Q: What does optPBE-vdW give for LiNTeTh [R-3m]?
A: The directionally averaged hole effective mass (harmonic mean) is 0.625 m0, the Hill shear modulus is 37.67 GPa, the Young's modulus E in the Hill approximation is 94.93 GPa, the C11 is 119.5 GPa and the C12 is 50.74 GPa.

Q: What does r2SCAN give for Ba2CaCrO6 [Fm-3m]?
A: The Ba RMS displacement per axis at 298 K is 0.093 angstrom, the Ca RMS displacement per axis at 298 K is 0.069 angstrom, the Cr RMS displacement per axis at 298 K is 0.068 angstrom and the O RMS displacement per axis at 298 K is 0.102 angstrom.

Q: What does r2SCAN+rVV10 give for hexagonal PtSn (10-10) deposited on cubic NdPdBi (110) (remark: this method failed a lab check: work of separation)?
A: The work of separation W_sep is 1.51 J/m².

Q: What does PBEsol give for MoPt2-type Pt2V (under biaxial strain of -0.75% in the (010) plane)?
A: The lowest zone-center optical phonon frequency (negative if imaginary) is 110.8 1/cm.

Q: What does LDA give for Al6Ca2Zn [C2/m]?
A: The volume per atom is 19.1 A^3/atom.

Q: What does HSE06 give for CoZn3 [I4/mmm] (on the lattice of CoPt3)?
A: The lowest zone-center optical phonon frequency (negative if imaginary) is 118.1 1/cm.

Q: What does r2SCAN give for Bi2Ga4O9 [Pbam]?
A: The Bi-site Vzz is -54.1 ×10²¹ V/m², the ηQ(Bi) is 0.06, the Bi quadrupolar coupling constant CQ (absolute value) is 552 MHz and the highest pure quadrupole resonance frequency of bismuth is 91.9 MHz.
When it is measured, the field gradient asymmetry is 0.059 (for Bi, at 77 K, by ²⁰⁹Bi nuclear quadrupole resonance, on a powder) and the quadrupole coupling is 608.3 MHz (for Bi, for ²⁰⁹Bi, at 77 K, by nuclear quadrupole resonance, on a powder).

Q: What does r2SCAN give for MgO6Ru2 [P-31m]?
A: The pressure derivative of the band gap is -11.1 meV/GPa, the calculated ∂Eg/∂(ln V) is 1.37 eV, the calculated aV (lowest direct gap) is 1.11 eV, the d ln M/d ln V is 0.23 and the K is 123 GPa.

Q: What does r2SCAN give for CaNi6Si4 [P-6m2]?
A: The Ca-site Vzz is -1.50 ×10²¹ V/m², the ηQ(Ca) is 0.00, the Ca quadrupolar coupling constant CQ (absolute value) is 1.48 MHz and the highest pure quadrupole resonance frequency of calcium is 0.317 MHz.

Task: estimate the r2SCAN result for CuF5Zn [P2_1/c].
Answer: NN Cu–F separation 1.86 angstrom and NN Zn–F separation 1.91 angstrom

Task: estimate the r2SCAN result for Au4Ga3La2Sb [P-4m2].
Answer: unscreened Drude plasma frequency ħω_p 4.34 eV, lowest principal unscreened plasma frequency 3.24 eV, lowest plasmon frequency 12.56 eV, plasmonic figure of merit −ε′/ε″ at 633 nm 0.15, absorptance averaged over the solar spectrum in the opaque limit 40 % and visible light transmission (VLT) through a 10 nm film 25 %

Task: estimate the r2SCAN result for I4Si [I-42m].
Answer: modulus of rigidity 2 GPa and Young's modulus E 6 GPa